Simulation summary

## GaSeCl (P2_1/m)
r²SCAN+D4 results
calculated VBM–CBM gap: 2.45 eV

## Nb (niobium) (Im-3m), under uniaxial strain of -3% in the [110] direction, other dimensions fixed
PW91 results
calculated VBM–CBM gap: 0.00 eV
measured: unstrained Nb (Im-3m): band gap = 0 eV (a metal, no gap)

## HgSe2 (C2/m)
optB86b-vdW results
calculated VBM–CBM gap: 0.00 eV

## Al5Ta3 (P4/mmm)
r²SCAN results
calculated VBM–CBM gap: 0.00 eV

## alpha-LiAlO2 (R-3m)
GW (G₀W₀@PBE) results
calculated VBM–CBM gap: 9.25 eV

## CaFrI3 (P6_3/mmc)
HSE06 results
calculated VBM–CBM gap: 4.35 eV

## MgZn2O3 (Imm2), +2% uniaxial strain along [010]
HSE06@PBE results
calculated VBM–CBM gap: 3.12 eV
measured: MgZn2O3 (alloy, P63mc): band gap = 3.99 eV (film, optical transmission)

## beta-quartz silica, (0001) biaxial strain, ε = +0.5%
PBE0@PBE results
calculated VBM–CBM gap: 8.20 eV
measured: unstrained SiO2 (phase not stated): band gap = 9.0 eV (indirect)

## LiInTe2 (lithium indium telluride) (R-3m)
HSE06 results
calculated VBM–CBM gap: 0.22 eV
measured: LiInTe2 (tetragonal, I-42d): band gap = 1.5 eV (direct)

## Cd3Sc (P6_3/mmc)
optB88-vdW results
calculated VBM–CBM gap: 0.00 eV

## HfNF (P2_1/c)
an optimally tuned hybrid with spin-orbit coupling results
calculated VBM–CBM gap: 3.99 eV

## InB3P4 (P-43m)
WC results
calculated VBM–CBM gap: 0.00 eV